Simulation summary

Se on Br's site in WOBr4 [I4] was studied in r2SCAN+rVV10 with HSE06 band edges (remark: further charges may be stable), where its full width at half maximum of the emission band at 300 K for hole capture at charge -1 equals 0.33 eV. Be substituting for Li (site 2 of 2) in hexagonal LiO [P63/mmc] (1 in 16) was studied in PBEsol+SOC, where its theoretical widest band gap in the vicinity of the Fermi level equals 1.743 eV and its theoretical E_gap (HOMO-LUMO) equals 0.412 eV. As measured, undoped LiO (P63/mmc) has an optical gap of 3.0 eV (powder, 295 K, UV/Vis diffuse reflectance). Within r2SCAN+rVV10 with HSE06 band edges, AuI(001) (P4_2/ncm) grown on ZnGa2Te4(100) (I-4) is found to have a valence band offset of AuI with respect to ZnGa2Te4 of 0.447 eV and a conduction band offset of AuI with respect to ZnGa2Te4 of 1.01 eV. Cu2MnGeS4 [I-42m] was studied in r2SCAN and HSE06, where its elastic stiffness C11 equals 104 GPa, its elastic stiffness C12 equals 70.8 GPa, its elastic stiffness C13 equals 64.3 GPa, its elastic stiffness C33 equals 101 GPa, its elastic stiffness C44 equals 40.1 GPa and its elastic stiffness C66 equals 43.7 GPa.